We ran DFT-r2SCAN on NaAgBr2 [R-3m] and found that its magnetic moment is 0.0 μ_B/atom.

When TiSiO4 [I4_1md] is calculated with DFT-HSE06, the calculated bandgap energy is 3.4 eV.

We ran r²SCAN+rVV10 on RbGe2Cl5 [Ama2] and found that its atomic volume is 29 Å^3/atom.

We ran DFT-r2SCAN on the TlHg4Pd3Cs2(0001) surface [R-3m] and found that its surface energy is 0.1 J/m².

We ran DFT-PBEsol on VHfB2 [P4/mmm] and found that its lowest zone-center optical phonon frequency (negative if imaginary) is 186.3 1/cm, its phonon-limited basal-plane resistivity at 300 K is 9.047 micro-ohm cm, its phonon-limited resistivity along the c axis at 300 K is 9.371 micro-ohm cm, its electron-phonon coupling constant λ is 0.323 and its electron mean free path λ (300 K) is 10.65 nm.

We ran DFT-r2SCAN on HfCu2Te3 [C2/m] and found that its theoretical density is 7.59 g/cm3, its E_hull (compound itself excluded from the hull) is -24 meV/atom and its energy of cohesion is 4.05 eV per atom.

When NbSeBr3 [P2/c] is calculated with DFT-r2SCAN, the atomic volume is 31 Å^3/atom. As measured, it has a volume of 28.31 Å³/atom (293 K, diffraction).

When ErK3O3 [C2/m] is calculated with DFT-r2SCAN, the atomic volume is 21 Å^3/atom.